Computed values

| crystal | symmetry | case | experimental value | theory | remark | result |
|---|---|---|---|---|---|---|
| trigonal Ce2N2Se | P-3m1, No. 164 | - | - | r2SCAN meta-GGA | - | cell volume per atom 18.7 Å³/atom |
| Zr9Pt11 | I4/m | (321) surface, ending in Zr2Pt2 over Zr2Pt2 and Zr | - | r2SCAN meta-GGA | - | work function Φ 3.76 eV |
| tetragonal SrIrPdAl2 | P4/nmm, No. 129 | - | - | r2SCAN meta-GGA | - | V_zz(Sr) 2.17 ×10²¹ V/m²; Sr-site field-gradient asymmetry parameter 0.00; Sr quadrupolar coupling constant C_Q (absolute value) 16.0 MHz; highest Sr NQR frequency 2.67 MHz; V_zz(Pd) 8.39 ×10²¹ V/m²; Pd-site field-gradient asymmetry parameter 0.00 |
| amorphous Sn57Ga34Ge9 oxide | - | - | - | r2SCAN with HSE06's shift | a learned potential made the glass | refractive index at 633 nm 2.016 |
| orthorhombic CsLiPaSe3 | Cmcm, No. 63 | - | - | r2SCAN+rVV10 | - | VBM-referenced center of mass of the occupied Se 4p partial DOS -2.93 eV |
| monoclinic Rb2PbAs2O7 | C2/c, No. 15 | - | - | r2SCAN meta-GGA | - | per-atom electron population of the occupied As(4s) states 0.5; VBM-referenced center of mass of the occupied As 4s partial DOS -8.64 eV; per-atom electron population of the occupied As(4p) states 1.2; VBM-referenced center of mass of the occupied As 4p partial DOS -4.76 eV; per-atom electron population of the occupied O(2p) states 5.0; VBM-referenced center of mass of the occupied O 2p partial DOS -2.53 eV |
| trigonal Ru3As2 | P-3m1, No. 164 | - | - | optB86b-vdW | - | DOS within ~0.2 eV of E_F 0.684 states/eV per atom |
| rock-salt KBr | Fm-3m | - | volume = 35.94 Å³/atom (diffraction) | WC | - | cell volume per atom 35.6 Å³/atom |
| NiAs-type IrSn | P63/mmc | - | - | WC | - | DOS within ~0.4 eV of E_F 0.442 states/eV per atom |
| trigonal Mo2C | P-31m, No. 162 | - | - | r2SCAN meta-GGA | - | ε_2^inter(3 eV) 21; ε_2^inter(5 eV) 12 |
| non-crystalline Se37Ge34As29 | - | - | - | r2SCAN with HSE06's shift | a learned potential made the glass | refractive index at 1550 nm 3.688 |
| Sc11Ag4Al9 | Cmmm | - | - | r2SCAN meta-GGA | - | per-atom electron population of the occupied Sc(3d) states 1.9; normalized first moment of the occupied Sc 3d projected density of states about E_F -1.80 eV; per-atom electron population of the occupied Ag(4d) states 9.7; normalized first moment of the occupied Ag 4d projected density of states about E_F -5.98 eV; per-atom electron population of the occupied Al(3p) states 2.5; normalized first moment of the occupied Al 3p projected density of states about E_F -2.54 eV |
| cubic Y3ScO6 | Ia-3, No. 206 | O self-interstitial (O_i) | - | r2SCAN with HSE06 band edges | - | zero-phonon energy for electron capture at a centre of charge 0 3.39 eV |
| La8Sb5As | I-4 | - | - | r2SCAN+rVV10 | - | cell volume per atom 31.6 Å³/atom |
| hexagonal Mg(0001) on WC-type MoP(10-10) | - | - | - | r2SCAN+rVV10 | - | W_sep 2.13 J/m^2; minimum interfacial distance 2.46 angstrom; V_CPD -1.52 eV |
| monoclinic Ag2SnSb | P2_1/m, No. 11 | - | - | DFT (PBEsol) | - | DOS within ~0.4 eV of E_F 0.379 states/eV per atom |
| LaGaO3/La0.5Bi0.5GaO3 heterojunction grown on La0.5Y0.5ScO3(001) | - | - | - | a dielectric-dependent hybrid + spin-orbit coupling | this method failed a lab check: barrier for electrons | band offset CBM(La0.5Bi0.5GaO3) − CBM(LaGaO3) -0.681 eV |
| tetragonal NaLaNb2O6 | P4/mmm, No. 123 | - | - | r2SCAN meta-GGA | - | cell volume per atom 12.9 Å³/atom |
| Al2Sc3Ga2N7 | I4mm | - | - | DFT (PBEsol) | - | cell volume per atom 10.0 Å³/atom |
| orthorhombic GeSe | - | O dopant on a Se site (OSe), optimal growth conditions for forming the defect | - | r2SCAN+rVV10 with HSE06 band edges | - | formation energy (E_F = E_g/2) 1.14 eV |
| hexagonal ScNi2Cu3 | P6/mmm, No. 191 | - | - | r2SCAN meta-GGA | - | unscreened intraband plasma energy 4.69 eV; minimum Drude plasma frequency over polarization directions 4.46 eV; negative of the ratio of the real to the imaginary part of the permittivity at 633 nm 0.13; fraction of incident sunlight absorbed by an opaque specimen 34 %; visible transmittance T_vis at a film thickness of 10 nm 24 %; bandwidth of hyperbolic dispersion 0.00 eV |
| Ru2Si on Si(110) | - | - | - | r2SCAN meta-GGA | - | interfacial energy -0.16 J/m^2 |
| (100)-oriented tetragonal Al2BP2As surface | I-4m2, No. 119 | 5.5 Å thick layer | - | HSEsol | doubtful | work function Φ 5.44 eV |
| rhombohedral Sc2MgAu4Sn | R-3m, No. 166 | - | - | HSE06 hybrid DFT | - | calculated energy band gap 0.00 eV |
| monoclinic LuInF4 | C2/c, No. 15 | - | - | HSE06 hybrid DFT | - | cell volume per atom 19.1 Å³/atom |
| tetragonal BaCdAsH | P4/nmm, No. 129 | - | - | DD-r2SCANH with spin-orbit coupling | - | calculated energy band gap 1.59 eV |
| (0001)-oriented hexagonal Li2B10H10 surface | P6_422, No. 181 | top layer 2 H, then Li | - | r2SCAN meta-GGA | - | displacement of surface hydrogen atoms away from the middle of the slab 0.04 angstrom |
| Y5Bi4Se | I4/m | (110) surface, ending in YBi over YBi | - | r2SCAN+rVV10 | - | work function Φ 3.72 eV |
| orthorhombic CaEu4F10 | Immm, No. 71 | - | - | r2SCAN meta-GGA | - | electron effective mass m_n* (density of states) 0.33 mₑ; N_c at 300 K 4.8e+18 per cm³; CB1–CB2 separation within the CBM spin channel 0.87 eV; energy separation to the opposite-spin conduction band minimum 0.44 eV; effective hole mass for density of states calculations 35 mₑ; valence band effective density of states N_v at 300 K 5.2e+21 per cm³ |
| rhombohedral SrPdGaSn | R3m, No. 160 | - | - | r2SCAN meta-GGA | - | ε_2^inter(0.5 eV) 25; ε_2^inter(0.75 eV) 18; ε_2^inter(1 eV) 17; ε_2^inter(1.25 eV) 18; ε_2^inter(1.5 eV) 22; ε_2^inter(2 eV) 9.9 |
| triclinic La9Sc7O24 | P-1, No. 2 | - | - | HSE06 hybrid DFT | - | calculated band gap in the presence of spin-orbit coupling 5.60 eV |
| Cu2FeSnSe4 | I-42m | (001) surface, ending in half a plane of Cu over 2 Se | - | r2SCAN meta-GGA | - | displacement of surface copper atoms away from the middle of the slab -1.27 angstrom |